Calculations on L12 Pt3Sn with GGA-PBEsol yield a volume of 16.1 Å³/atom. Measurements on Pt3Sn (Pm-3m) find a volume of 16.00 Å³/atom (diffraction).